Simulation summary

[r2SCAN+rVV10] double perovskite Ba2CoWO6, +0.75% (001) biaxial strain: computed bandgap energy = 0.00 eV [lab value: unstrained Ba2CoWO6 (Fm-3m): optical gap 2.6 eV (single crystal, surface photovoltage at room temperature)]